First-principles data

r²SCAN gives ThCr2Si2-type YIr2Si2 an atomic volume of 16.4 Å^3/atom. When YIr2Si2 (P4/nmm) is measured, the volume is 16.12 Å³/atom (293 K, diffraction).
r2SCAN+rVV10 predicts that Ca3Mg2P8 (C2/m, No. 12) has a ΔH_f of -0.86 eV/atom.
PBEsol gives hcp Re (P63/mmc) (at 5 GPa) a ρ × λ parallel to the c axis of 4.437 10⁻¹⁶ Ω m².
SCAN gives SnSiO4 (I41md, No. 109) an atomic volume of 9.9 Å^3/atom.
HSE06 predicts that CuInSi2As4 (I-4, No. 82) has a calculated energy gap of 1.37 eV.
r²SCAN predicts that CuReO4 (C2/c, No. 15) has a ΔH_f of -1.41 eV/atom.
PBE gives WTi3Si4 (Pmm2) a DOS within ~0.2 eV of E_F of 0.508 states/eV per atom.
r2SCAN+rVV10 predicts that Ba3NiRh (P-6m2, No. 187) has a net spin moment of 0.19 μ_B/atom.
r²SCAN gives CsCrCl3 (C2/c, No. 15) an atomic volume of 28.5 Å^3/atom. Experiment gives CsCrCl3 (P63mc) a volume of 28.38 Å³/atom (diffraction).
PBEsol predicts that KMgP (P4/nmm, No. 129) has an arithmetic mean of the Voigt and Reuss shear moduli of 21.59 GPa, a Hill-averaged Young's modulus of 52.99 GPa, a single-crystal elastic constant C11 of 78.44 GPa, a single-crystal elastic constant C12 of 8.92 GPa, a single-crystal elastic constant C13 of 18.62 GPa and a single-crystal elastic constant C33 of 46.67 GPa.
r2SCAN+rVV10 predicts that Mg5Si2Te (P4/nmm, No. 129) has a modulus of rigidity of 29 GPa and a modulus of elasticity of 67 GPa.
r2SCAN+rVV10 predicts that LuCu2Si2 (I4/mmm) has a net spin moment of 0.00 μ_B/atom.
Our DFT code (r2SCAN) gives Ga2O3 doped to 10^16.3 cm⁻³ with magnesium, grown at 750 °C in 10^0 bar of hydrogen with the anion chemical potential a fraction 1 of the way from the anion-poor to the anion-rich limit, and subsequently annealed at 750 °C (remark: hydrogen from H2 or its compound with the anion, whichever gives it the lower chemical potential) an acceptor depth of 0.385 eV.
VASP (PBEsol with hybrid band edges) predicts that SnSe, doped with 10^19.58 cm⁻³ Na, grown at 450 °C with anion share 1 has a log10 of the p-type carrier density in 1/cm³ of 19.58, a log10(compensating charge concentration [cm^-3]) of 14.62 and a supersaturation in energy terms of -0.115 eV.
r2SCAN+U+rVV10 predicts that MnPdCl6 (P-31c, No. 163) (remark: the magnetic order is undecided) has a maximum on-site magnetic moment of 4.47 Bohr magnetons, a volume magnetization μ_0M of 0.00 T and an energy advantage of parallel spin alignment over the best alternative arrangement of -1 meV per magnetic atom.
PBE gives Hf3Ir2Pt13Sn2 (P4/mmm, No. 123) a calculated density of 18.66 g cm⁻³, an energy above the lowest-energy combination of other phases of 28 meV atom⁻¹, an E_coh of 6.36 eV/atom and a Fermi-level density of states of 0.44 per eV per atom.
PBE gives PtTe (P-6m2, No. 187) an atomic volume of 23.4 Å^3/atom. When PtTe (P63/mmc) is measured, the volume is 19.93 Å³/atom (diffraction).
PBE predicts that ErRhIrSi2 (P4/nmm, No. 129) has a calculated density of 10.37 g cm⁻³, an energy above the lowest-energy combination of other phases of 34 meV atom⁻¹ and a Fermi-level density of states of 0.50 per eV per atom.
r2SCAN+rVV10 predicts that AgCl2 (P21/c) has a net spin moment of 0.00 μ_B/atom.
r²SCAN gives Ta2HfC3 (I4/mmm) a lowest optical phonon frequency at Γ (imaginary shown as negative) of 141.1 cm⁻¹.
optB86b-vdW gives Pb3Se2Br2 (R-3m) a net spin moment of 0.00 μ_B/atom.
PBEsol predicts that ZnO (F-43m, No. 216) (+1.2% uniaxial deformation along [110]) has a bulk modulus B of 145 GPa. Measurements on unstrained ZnO (zincite, P63mc) find a bulk modulus of 139.4 GPa (polycrystal, 298 K, adiabatic, 99% dense, ultrasonic interferometry).
r²SCAN gives K2LiVO4 (I-4) an atomic volume of 15.0 Å^3/atom. When K2LiVO4 (C2/m) is measured, the volume is 15.24 Å³/atom (diffraction).
HSE (33% exact exchange) defect energies in mass action gives SnO, doped with 10^19.6 cm⁻³ Li, grown at 680 °C with anion share 1 a log10 of the p-type carrier density in 1/cm³ of 19.47, a log10(compensating charge concentration [cm^-3]) of 15 and a supersaturation in energy terms of -0.0281 eV.
PBEsol predicts that AlBN2 (R3m, No. 160) ((11-20) biaxial strain, ε = -1%) has an out-of-plane strain ε_⊥ for the (11-20) orientation of 0.652 %.
PBE gives NaAg3O2 (Ibam) a calculated density of 6.32 g cm⁻³, an energy above the lowest-energy combination of other phases of -24 meV atom⁻¹ and an E_coh of 2.96 eV/atom.
PBEsol predicts that antifluorite Mg2Si ((001) biaxial strain, ε = -2.25%) has a strain energy of 9.289 meV atom⁻¹ and an average in-plane stress (tensile positive) of -3.252 GPa.
r2SCAN+rVV10 predicts that the Ra3ScPo2S3(001) surface (Fmm2, No. 42) has a surface energy γ of 0.35 J m⁻².
r²SCAN gives V3C (I-4) a ΔH_f of -0.33 eV/atom.
r²SCAN gives LaPdBi2 (P4/nmm, No. 129) a net spin moment of 0.00 μ_B/atom.
r²SCAN gives MgTa2O6 (P42/mnm, No. 136) a calculated density of 7.81 g cm⁻³ and an E_coh of 6.99 eV/atom.
HSE06 predicts that CsAc2CuSe3S (Cmcm, No. 63) has a calculated energy gap of 2.13 eV.